As measured, unstrained MgTa2O6 (P42/mnm) has a volume of 11.38 Å³/atom (diffraction). According to r2SCAN+SOC, trirutile MgTa₂O₆ (+3% uniaxial deformation along [110]) has a volume of 12 Å³/atom.

According to r2SCAN+rVV10, Y₈ZnAs₃Te₄ (space group R3̄m) has a colour CIELAB (L*) of 58, a colour CIELAB (a*) of -3, a colour CIELAB (b*) of -8 and a colour CIELAB (C*) of 8.

According to r2SCAN meta-GGA, Er2Ni2In (space group Cmmm) has a states at the Fermi level per eV per atom of its element (Er 5d) of 0.45, a states at the Fermi level per eV per atom of its element (Ni 3d) of 0.38, a states at the Fermi level per eV per atom of its element (In 5s) of 0.038 and a states at the Fermi level per eV per atom of its element (In 5p) of 0.42.

According to r2SCAN+rVV10, the 119Sn Mössbauer spectrum of Ba4Ga4SnSe12 (space group P-421c) has an isomer shift against CaSnO3 or SnO2 (Sn) of 1.61 mm/s, a quadrupole splitting (Sn) of 0.26 mm/s, a field gradient Vzz (Sn) of -3.13 ×10²¹ V/m² and a field gradient's asymmetry (Sn) of 0.00.

At the HSE06+BSE level, CaLa₂TiO₆ (space group C2/m) (remark: doubtful) shows a binding energy of the lowest direct exciton of 0.697 eV, an energy of the lowest bright exciton of 4.484 eV and a refractive index at 589 nm with excitons of 2.247.

According to vdW-DF-cx, Al2BP3 (space group P3m1) (-0.5% biaxial strain in the (0001) plane) has an energy relative to the unstrained cell of 0.558 meV/atom and a mean in-plane stress, positive in tension of -0.984 GPa.

At the r2SCAN meta-GGA level, Y₃PdAl₃Ge₂ (space group P6̄2m) shows an absorption of a small sphere in water (400 to 700 nm) of 11 μm²/μm³ and an absorption of a small sphere in water (700 to 1350 nm) of 4.2 μm²/μm³.

According to r2SCAN+rVV10, P(Te) (site 1 of 5) in Cd₄Zn₂STe₅ (space group Cm) (1/15 substitution) has a substitution energy of 1.5 eV.

According to r2SCAN meta-GGA, Sc₂S₃ (space group P1̄) has an elastic constant (C11) of 127 GPa, an elastic constant (C12) of 36.3 GPa, an elastic constant (C13) of 36.0 GPa, an elastic constant (C22) of 125 GPa, an elastic constant (C23) of 35.7 GPa and an elastic constant (C33) of 108 GPa.

At the HSEsol level, the (100) surface of LiAuS2 (space group C2/m) (13.4 Å film) shows a surface electron affinity of 5.4 eV.

At the r2SCAN meta-GGA level, Rh₆SnPb (space group Cmmm) shows a mean distance from Pb to its 12 nearest neighbours of 2.809 Å.

At the r2SCAN meta-GGA level, Ta2FeCo (space group Amm2) shows a field gradient Vzz (Fe) of 4.56 ×10²¹ V/m², a field gradient's asymmetry (Fe) of 0.89, a field gradient Vzz (Co) of 6.47 ×10²¹ V/m², a field gradient's asymmetry (Co) of 0.75, a quadrupole coupling size (Co) of 65.7 MHz and a highest NQR line (Co) of 13.2 MHz.

At the SevenNet-0 (machine-learned potential) level, Mn₃Fe₂Co₂ (space group R3m) (biaxial ε_∥ = +1%, (0001) plane) shows a volume of 11 Å³/atom.

According to HSE06 with spin–orbit coupling, positive charge carriers (holes) in SrSnSeS (space group Pmm2) has a highest power factor over relaxation time (with a coefficient of at least 100 microvolt per K, 300 K) of 3.4 ×10¹⁰ W/(m K² s), a highest power factor over relaxation time (with a coefficient of at least 100 microvolt per K, 600 K) of 16 ×10¹⁰ W/(m K² s) and a highest power factor over relaxation time (with a coefficient of at least 100 microvolt per K, 900 K) of 54 ×10¹⁰ W/(m K² s).

According to HSE06 with spin–orbit coupling, the Al₀.₆₂₅In₀.₃₇₅P/Zn₀.₅₆₂₅Mg₀.₄₃₇₅S₀.₇₅Se₀.₂₅ interface, pseudomorphic on GaAs₀.₃₁₂₅P₀.₆₈₇₅(110) has a hole barrier from the first layer into the second of 1.117 eV, a calculated first layer's gap of 1.909 eV and a calculated second layer's gap of 3.396 eV.

According to r2SCAN+rVV10, Cs₃GdP₂S₈ (space group P2₁) has a nearest neighbours (P–S) of 2.01 Å, a nearest neighbours (Gd–S) of 2.81 Å and a nearest neighbours (Cs–S) of 3.40 Å.

At the r2SCAN meta-GGA level, Mg₃ZnGa₃Ge₂ (space group P6̄2m) shows a plasma frequency of 5.49 eV, a rms Fermi velocity of 8.34 ×10⁵ m/s, a resistivity times mean free path of 14.4 ×10⁻¹⁶ Ω m², a lowest plasma frequency of 5.38 eV, a highest plasma frequency of 5.71 eV and a resistivity times mean free path along best axis of 13.6 ×10⁻¹⁶ Ω m².

At the PBEsol+SOC level, UCoP₂(100) surface (space group P4/nmm) (film thickness 3.7 Å) shows a work function of 4.4 eV.

According to r2SCAN+U shifted to the HSE06 gap, K₃CoF₆ (space group C2/m) has a refractive index at 589 nm (at 49° from a) of 1.46, a refractive index at 589 nm (along b) of 1.47 and a refractive index at 589 nm (at 16° from c) of 1.47.

According to r2SCAN meta-GGA, ScTiFe₄(111) surface (space group F4̄3m) (Sc termination above Fe) has a work function of 3.4 eV.

At the DFT (PBEsol) level, ordered MgSe₀.₅Te₀.₅ (space group R3̄m) shows a long-wavelength refractive index (mean over directions) of 2.818.

According to r2SCAN+rVV10, LaFe (space group R3̄m) has a unscreened plasma energy of free electrons of 2.25 eV, a least unscreened plasma energy over polarisations of 1.75 eV, a lowest plasmon of 9.93 eV, a plasmonic quality −ε1/ε2 at 633 nm of 0.08, a sunlight absorbed by an opaque piece of 40 % and a daylight through a 10 nm film of 20 %.

At the SevenNet-0 (machine-learned potential) level, Al₅P₃NSb (space group R3m) shows a lowest optical phonon at the zone centre (negative if imaginary) of 43.05 cm⁻¹.

According to r2SCAN+U, Fe₂AlO₂(BO₃) (space group Pbam) has an electron density of states mass of 0.83 m_e, an effective density of conduction states at 300 K of 1.9e+19 per cm³, a distance to the next conduction band of its spin of 0.00 eV, a distance to the conduction bottom of the other spin of 0.21 eV, a hole mass of 4.7 m_e and a hole density of states mass of 6.7 m_e.